Calculated properties

MgB₄ (space group Pnma) by DFT (r2SCAN) → average volume per atom 8.9 Å3/atom [measured: volume 9.04 Å³/atom (diffraction)]
CoTiF6 (space group R-3) by r²SCAN+U → magnetic moment per atom 0.00 μB/atom
K₄I₂O₉ (space group P6₃/mmc) by r²SCAN shifted to the HSE06 gap → static index of refraction (electronic only) 1.67, electronic dielectric constant 2.80, 589 nm refractive index 1.70, static electronic birefringence 0.041, birefringence Δn at 589 nm 0.047, Abbe's number 40
TaV₂/c-BN(001) interface by DFT (r2SCAN) → interface energy E_int 2.48 J m⁻²